First-principles data

Within r2SCAN, B-Nb2O5 in C2/c, No. 15 is found to have a shear modulus of 64 GPa and a Young's modulus of 162 GPa. Experimentally, Nb2O5 (P2/m) has a shear modulus of 58.5 GPa (polycrystal, 295 K, sonic resonance). Experimentally, Nb2O5 (phase not stated) has a Young's modulus of 171 GPa (ceramic, 298 K, extrapolated to zero porosity). 52.1Al2O3·13.2La2O3·23.1SiO2·11.6HfO2 glass was studied in r2SCAN (remark: a learned potential made the glass), where its static dielectric constant equals 11.8. Within MACE-MPA-0 (machine-learned potential), Au2In3 in P-3m1 is found to have a volume of 24 Å³ per atom. Y2Sc3S6 in C2/m, No. 12 was studied in r2SCAN, where its field gradient Vzz (Y) equals -0.60 ×10²¹ V/m² and its field gradient's asymmetry (Y) equals 0.85. NiGeAsO6 in P-31c, No. 163 was studied in r2SCAN+U, where its electrons per atom (filled shells, As 4s) equals 0.7, its band centre from the Fermi level (filled shells, As 4s) equals -9.77 eV, its electrons per atom (filled shells, As 4p) equals 1.1, its band centre from the Fermi level (filled shells, As 4p) equals -5.71 eV, its electrons per atom (filled shells, O 2p) equals 4.9 and its band centre from the Fermi level (filled shells, O 2p) equals -3.13 eV. beta-Be3N2 was studied in PET-OMAD-S (machine-learned potential), where its lowest optical phonon at the zone centre (negative if imaginary) equals 236.6 cm⁻¹. Within r2SCAN, FeSiP6 in C2/m, No. 12 is found to have a theoretical band gap of 0.0 eV. ZrRuSn in P-62m, No. 189 was studied in r2SCAN, where its volume equals 19 Å³ per atom. Within r2SCAN, KTaAs2 in I-42d, No. 122 ((001) biaxial strain, ε = -0.8%) is found to have a volume of 34 Å³ per atom. Ta2TeSe8 in I422, No. 97 was studied in r2SCAN+rVV10 (remark: metallic, and in good metals electrons carry most of the heat), where its bulk over shear modulus equals 3.00, its longitudinal sound speed equals 2.57 km/s, its transverse sound speed equals 1.23 km/s, its mean sound speed equals 1.39 km/s, its Debye temperature equals 139 K and its minimum lattice thermal conductivity equals 0.32 W/(m K). Within r2SCAN+U+rVV10, K2WBr6 in I4/m, No. 87 is found to have a mean phonon frequency (K) of 85 cm-1, a mean phonon frequency (W) of 129 cm-1 and a mean phonon frequency (Br) of 109 cm-1. Within r2SCAN, Zn8TeSe7 in F-43m, No. 216 (remark: signs depend on the cell's orientation) is found to have an electrons' part of the Pockels coefficient (r41) of 2.40 pm/V.